YHfPt6 (P4/mmm)
functional: r2SCAN meta-GGA
V/N: 16.6 A^3/atom

Y2BiSe (R-3m)
functional: r2SCAN+rVV10
Fermi-level DOS including spin-orbit effects: 0.42 per eV per atom

K4CuV5O15Cl (P4)
functional: r2SCAN meta-GGA
formation energy per atom: -2.38 eV atom⁻¹

Sr2Ag3ZnGa4 (P-4m2)
functional: r2SCAN meta-GGA
gallium 4p occupation number per atom: 2.7
occupied Ga 4p band centre relative to E_F: -2.34 eV

YV5Co3 (R-3m)
functional: r2SCAN meta-GGA
V/N: 14.7 A^3/atom

MgFe2O5 (Cmcm), at 300 K
functional: r2SCAN+U
phonon thermal conductivity: 7.4 W/(m K)
phonon thermal conductivity of the isotopically pure crystal: 7.4 W/(m K)
lattice thermal conductivity at a grain size of 100 nm: 5.0 W/(m K)
lattice component of thermal diffusivity: 2.6 mm²/s
C_V per unit volume: 2.86 MJ/(m³ K)
anharmonic linewidth/frequency (heat-capacity-weighted, %): 2.8

amorphous Si65Sr35 oxynitride with 59% N
functional: r2SCAN meta-GGA
remark: a learned potential made the glass
dielectric constant κ (static): 10.499

Ag2SnTeSe2 (Cmc2_1), valence-band holes
functional: HSE06 + spin-orbit coupling
Seebeck coefficient at 600 K and a carrier concentration of 1e+18 cm⁻³: 565 uV/K
Seebeck coefficient at 600 K and a carrier concentration of 1e+19 cm⁻³: 375 uV/K
Seebeck coefficient at 600 K and a carrier concentration of 1e+20 cm⁻³: 197 uV/K
Seebeck coefficient at 600 K and a carrier concentration of 1e+21 cm⁻³: 77 uV/K

CaVF5 (C2/c)
functional: r2SCAN+U
electron density-of-states effective mass: 19 m0
conduction band effective density of states N_c at 300 K: 2.1e+21 cm^-3
gap to the next-higher conduction band in the same spin channel: 1.17 eV
hole density-of-states effective mass: 39 m0
N_V (300 K): 6.1e+21 cm^-3
separation of the two highest valence bands in the VBM spin channel: 0.29 eV

Ba4BiTe3 (Pm-3m)
functional: r2SCAN+rVV10
unscreened Drude plasma energy: 1.76 eV
first (lowest) plasmon energy: 0.79 eV
width of the transparency window above the plasmon: 0.25 eV
solar absorptance at zero transmittance: 80 %
visible light transmission (VLT) through a 10 nm film: 77 %
mean ε2 over 800–2500 nm (interband only, no Drude term): 0.84

CuInSeS (Cc)
functional: HSE06 hybrid DFT
calculated E_g^dir: 1.08 eV
mass density: 5.19 g/cm³
energy above the convex hull of competing phases: 3 meV/atom
experiment: CuInSeS (I-42d): band gap 1.25 eV (powder, diffuse reflectance)

YRhTe (F-43m), at 300 K
functional: r2SCAN meta-GGA
frequency below which phonons contribute 50% of κ_L in 100 nm grains: 86 cm⁻¹
frequency below which phonons contribute 90% of κ_L in 100 nm grains: 126 cm⁻¹